| Formula | Space group | Case | lab value | Method | Remark | Result |
|---|---|---|---|---|---|---|
| BaZnSi | P6_3/mmc, No. 194 | - | - | DFT-HSE06 | - | density of states N(E) averaged over approximately EF ± 0.2 eV 0.130 states/eV per atom |
| BaPd5 | P6/mmm | (11-21) surface | - | DFT-r2SCAN | - | WF 3.92 eV |
| Ta2PdNi3Al2 | P3m1, No. 156 | - | - | DFT-r2SCAN | - | cell volume per atom 14.0 Å³ per atom |
| Li2CuIn | F-43m, No. 216 | - | - | DFT-PBEsol | - | c44 47.36 GPa; Poisson's ratio (Hill) 0.278; polycrystalline longitudinal sound velocity 4.187 km/s; polycrystalline transverse sound velocity 2.322 km/s; ΘD (elastic) 310.6 K |
| K2LiPuCl5 | Cmc21 | - | - | r2SCAN+U | - | mean K Bader volume 21.7 Å^3; mean Li Bader volume 3.7 Å^3; mean Pu Bader volume 24.4 Å^3; mean Cl Bader volume 35.6 Å^3 |
| Sc3Fe2Si3 | Cmcm | - | - | DFT-r2SCAN | - | mass density 4.29 g/cm3; energy relative to competing phases 4 meV/atom; cohesive energy 5.10 eV per atom; DOS(EF) 0.35 per eV per atom |
| VCoNi6 | Amm2 | - | - | DFT-r2SCAN | - | mean V Bader volume 9.0 Å^3; mean Co Bader volume 10.9 Å^3; mean Ni Bader volume 11.0 Å^3 |
| Ti8PtCu3 | P4/mmm | - | - | DFT-r2SCAN | - | interband ε2 at 0.5 eV 61; interband ε2 at 0.75 eV 59; interband ε2 at 1 eV 38; interband ε2 at 1.25 eV 36; interband ε2 at 1.5 eV 32; interband ε2 at 2 eV 30 |
| MnFe4 | Fmmm, No. 69 | - | - | DFT-r2SCAN | - | Mn 3d PDOS at EF (states/eV/Mn atom) 0.85; Fe 3d PDOS at EF (states/eV/Fe atom) 0.61 |
| TiS2 | R-3m | F on S's site | - | r2SCAN+rVV10 with HSE06 band edges | - | (0/+) charge transition level above the VBM 0.65 eV; (0/+) charge transition level below the CBM 0.00 eV |
| ZnTe(100)/PbS(100) junction | - | - | - | r2SCAN+rVV10 | - | work of separation W_sep 0.629 J/m^2; closest atomic contact across the interface 2.36 Å; interface dipole potential step ΔV 0.858 eV |
| Lu2Au | Pnma, No. 62 | - | - | DFT-r2SCAN | - | bulk modulus 80 GPa |
| HfVSb | I4/mmm | -0.5% biaxial strain in the (110) plane | - | DFT-r2SCAN | - | lattice constant a 4.040 Å; length of lattice vector c 13.99 Å; mass density 10.22 g/cm3; average nearest-neighbour interatomic distance 2.792 Å; minimum distance from Sb to its nearest neighbors 2.756 Å; longest Sb–neighbour distance in the first coordination sphere 2.910 Å |
| AgCd2AlO4 | I-42m, No. 121 | N(O), chemical potentials set by the host's decomposition products | - | r2SCAN with HSE06 band edges | further charges may be stable | formation energy in the +1 charge state with the Fermi level at the valence band maximum 5.33 eV; formation energy in the 0 charge state with the Fermi level at the valence band maximum 4.51 eV; formation energy in the -1 charge state with the Fermi level at the valence band maximum 5.95 eV |
| ZrTa2B4 | Immm, No. 71 | - | - | DFT-r2SCAN | - | Ta quadrupolar coupling constant CQ (absolute value) 789 MHz; highest pure quadrupole resonance frequency of tantalum 167 MHz |
| Nb11Ru | Immm, No. 71 | - | - | DFT-r2SCAN | - | mean Bader charge on niobium atoms 0.13 e; mean Bader charge on ruthenium atoms -1.46 e |
| Ti6SiAs | Pm-3 | - | - | PET-MAD-S 1.6 (machine-learned potential) | - | lowest zone-centre optic mode frequency (negative when imaginary) 146.4 cm-1 |
| LaRu2Si2 | I4/mmm | neutral Ru vacancy, Ru-rich | - | DFT-r2SCAN | - | defect formation energy 2.70 eV |
| Ba3Sr4Ag2 | C2/m, No. 12 | - | - | DFT-r2SCAN | - | magnetic moment 0.00 μB/atom |
| MgHg2S3 | Imm2, No. 44 | Ni(i) | - | r2SCAN+rVV10, against HSE06's band edges | - | donor energy level below the bottom of the conduction band 0.23 eV; depth of the deepest CTL from the closest band edge 0.74 eV |
| In7S10 | R32, No. 155 | - | - | r2SCAN and r2SCAN+rVV10 | - | largest component of the Pockels tensor 1.62 pm/V; max. electro-optic FOM (n³r) 20.7 pm/V; maximum electro-optic figure of merit n³r/ε (ε along the field) 2.20 pm/V |
| CdGeSe2 | P4/mmm, No. 123 | - | - | SCAN+rVV10 | - | cell volume per atom 22.3 Å³ per atom |
| ordered MgSn0.5Si0.5P2 | I-4, No. 82 | - | - | DFT-r2SCAN | - | vibrational free energy at 50 K 49 meV/atom; vibrational free energy at 100 K 46 meV/atom; vibrational free energy at 200 K 34 meV/atom; vibrational free energy at 298 K 13 meV/atom; vibrational free energy at 600 K -92 meV/atom; vibrational free energy at 1000 K -289 meV/atom |
| AgSbF6(110) deposited on ScAlN2(110) [wurtzite (10-10)] | - | - | - | r2SCAN+rVV10 with HSE06 band edges | - | valence band step from the substrate to the film -1.69 eV; conduction band step from the substrate to the film -2.57 eV |
| Y2ZnSi2 | P4/mbm | - | - | DFT-r2SCAN | - | real relative permittivity (n² − k²) at 633 nm 8.1; imaginary permittivity ε″ at 633 nm 16 |
| AgPS | Pnma | -2.4% biaxial strain in the (001) plane | - | PET-OMAD-S (machine-learned potential) | without LO-TO splitting | maximum zone-center phonon frequency (no LO-TO splitting) 511 cm-1 |
| Zr4NbAl3 | C2/m, No. 12 | - | - | DFT-r2SCAN | - | Zr 4d PDOS at EF (states/eV/Zr atom) 0.92; Nb 4d PDOS at EF (states/eV/Nb atom) 1.30; Al 3p PDOS at EF (states/eV/Al atom) 0.24 |
| KSnAs | P6_3mc, No. 186 | - | optical gap 0.65 eV (from a Tauc plot for an indirect gap, at an unstated temperature, by diffuse reflectance) | DFT-HSE06 | - | calculated electronic band gap 0.92 eV |
| CaGe(BO3)2 | R-3 | Er on Ca's site, in the growth that favours it most | - | r2SCAN with HSE06 band edges | - | formation energy in the +1 charge state with the Fermi level at the valence band maximum -3.09 eV; formation energy in the 0 charge state with the Fermi level at the valence band maximum 2.68 eV; formation energy in the -1 charge state with the Fermi level at the valence band maximum 7.25 eV |
| Mo2W6Cr | Immm, No. 71 | - | - | DFT-r2SCAN | - | mass density 16.15 g/cm3; average nearest-neighbour interatomic distance 2.691 Å; lattice constant a 3.140 Å; cell parameter along the b axis 9.393 Å; length of lattice vector c 9.393 Å; mean bond length at the Mo site for 8-fold coordination 2.718 Å |
| CdZn6S7 | R3m, No. 160 | - | - | DFT-r2SCAN | - | ΔEf -0.96 eV per atom |
| Ti3FePd2Al3 | P-62m, No. 189 | - | - | DFT-r2SCAN | - | calculated electronic band gap 0.00 eV |